Calculated properties

According to r2SCAN+U, triclinic Cs2 I8 Tl1 U1 [P$\bar{1}$, no. 2] has an energy above hull (E$_{hull}$) of 91 meV per atom and a density of 4.55 g/cm3. At the r²SCAN level, monoclinic Ca3 Ir1 La1 [C2/m, no. 12] shows an energy above hull (E$_{hull}$) of 14 meV per atom, a cohesive energy E$_c$ of 3.80 eV/atom, a density of 4.31 g/cm3 and a formation enthalpy with spin-orbit coupling of -0.322 eV/atom. At the r2SCAN+U level, tetragonal Cr2 La1 O8 Pr1 [I$\bar{4}$m2, no. 119] (remark: 4f levels left out) shows an energy above hull (E$_{hull}$) of 2 meV per atom, a density of 4.78 g/cm3 and a net non-4f magnetic moment of 0.00 μB per formula unit. According to r2SCAN+U, TlCuAsO4 [C2/c] has an energy above hull (E$_{hull}$) of 0.0 meV per atom, a density of 6.00 g/cm3 and a formation enthalpy with spin-orbit coupling of -1.205 eV/atom. According to r²SCAN, NaPtAtO6 [P312] has an energy above hull (E$_{hull}$) of 71 meV per atom, a density of 7.01 g/cm3 and a formation enthalpy with spin-orbit coupling of -0.593 eV/atom. According to r2SCAN+rVV10, monoclinic Br4 Sn1 Sr1 [C2/m, no. 12] has an energy above hull (E$_{hull}$) of 56 meV per atom, a cohesive energy E$_c$ of 3.46 eV/atom, a density of 4.14 g/cm3 and a formation enthalpy with spin-orbit coupling of -1.564 eV/atom. At the r2SCAN+U level, monoclinic Ca1 Fe1 La2 O6 [C2/m, no. 12] shows an energy above hull (E$_{hull}$) of 71 meV per atom and a density of 5.83 g/cm3. According to r2SCAN+rVV10, triclinic C$_7$H$_5$ClN$_2$O$_2$ [P$\bar{1}$, no. 2] has an energy above hull (E$_{hull}$) of 395 meV per atom, a cohesive energy E$_c$ of 4.98 eV/atom and a density of 1.63 g/cm3. According to r2SCAN+U, triclinic Mn3 Nb1 O16 P4 [P1, no. 1] has an energy above hull (E$_{hull}$) of 69 meV per atom and a density of 3.58 g/cm3. According to r2SCAN+U, trigonal As2 Ce1 O8 Rb3 [P$\bar{3}$m1, no. 164] has an energy above hull (E$_{hull}$) of 0.0 meV per atom and a density of 4.42 g/cm3. According to r2SCAN+rVV10, orthorhombic Ca1 Cl5 K2 Na1 [Cmc2$_1$, no. 36] has an energy above hull (E$_{hull}$) of 36 meV per atom, a cohesive energy E$_c$ of 3.72 eV/atom and a density of 2.15 g/cm3. When Ag2HgS2 (P21/c) is measured, the density is 7.85 g/cm³ (imiterite). According to r²SCAN, imiterite Ag$_2$HgS$_2$ has an energy above hull (E$_{hull}$) of 12 meV per atom, a cohesive energy E$_c$ of 2.59 eV/atom, a density of 7.69 g/cm3 and a formation enthalpy with spin-orbit coupling of -0.168 eV/atom. According to r2SCAN+U, Ce4Mn4O11 [Pm] (remark: One compound that might be among its lowest competing phases, Ce16O27 (from the Materials Project, space group P1, with 86 atoms in its primitive cell), went uncalculated, so the energy above the hull may be too low) has an energy above hull (E$_{hull}$) of 93 meV per atom. At the r²SCAN level, Ca2GeS3 [Immm] shows an energy above hull (E$_{hull}$) of 107 meV per atom, a cohesive energy E$_c$ of 4.47 eV/atom and a density of 3.10 g/cm3. According to r2SCAN+U, rhombohedral Cd1 Fe1 O12 P3 Ti1 [R3c, no. 161] has an energy above hull (E$_{hull}$) of 0.0 meV per atom and a density of 3.65 g/cm3. According to r2SCAN+rVV10, C8H5F3N2O [P-1] has an energy above hull (E$_{hull}$) of 266 meV per atom, a cohesive energy E$_c$ of 5.14 eV/atom and a density of 1.79 g/cm3. When Mn5O8 (C2/m) is measured, the density is 4.85 g/cm³ (monoclinic, 293 K). At the r2SCAN+U level, Mn5O8 [C2/m] shows an energy above hull (E$_{hull}$) of 61 meV per atom and a density of 4.31 g/cm3. At the r2SCAN+U level, cubic F8 Mg1 Mn3 [Pm$\bar{3}$m, no. 221] shows an energy above hull (E$_{hull}$) of 68 meV per atom and a density of 4.23 g/cm3. At the r²SCAN level, tetragonal As1 H1 La2 O1 [I$\bar{4}$m2, no. 119] shows an energy above hull (E$_{hull}$) of 52 meV per atom, a cohesive energy E$_c$ of 5.31 eV/atom and a density of 6.31 g/cm3. Experiment gives LaCoO3 (R-3c) a density of 7.3 g/cm³ (perovskite, from unit-cell volume). According to r2SCAN+U, rhombohedral lanthanum cobalt oxide has an energy above hull (E$_{hull}$) of 0.0 meV per atom and a density of 7.31 g/cm3. At the r2SCAN+rVV10 level, monoclinic In1 Sb1 Se1 [Cm, no. 8] shows an energy above hull (E$_{hull}$) of 29 meV per atom, a cohesive energy E$_c$ of 3.12 eV/atom, a density of 5.21 g/cm3 and a formation enthalpy with spin-orbit coupling of -0.406 eV/atom. According to r2SCAN+rVV10, BaSb2Se4 [P21/c] has an energy above hull (E$_{hull}$) of 0.0 meV per atom, a cohesive energy E$_c$ of 3.60 eV/atom, a density of 5.59 g/cm3 and a formation enthalpy with spin-orbit coupling of -0.938 eV/atom. At the r2SCAN+rVV10 level, triclinic C$_{15}$H$_{19}$NO$_5$ [P$\bar{1}$, no. 2] shows an energy above hull (E$_{hull}$) of 244 meV per atom, a cohesive energy E$_c$ of 4.72 eV/atom and a density of 1.43 g/cm3. At the r2SCAN+rVV10 level, tetragonal Cu1 In1 Si1 Te4 [I$\bar{4}$, no. 82] shows an energy above hull (E$_{hull}$) of 18 meV per atom, a cohesive energy E$_c$ of 3.31 eV/atom, a density of 5.51 g/cm3 and a formation enthalpy with spin-orbit coupling of -0.215 eV/atom.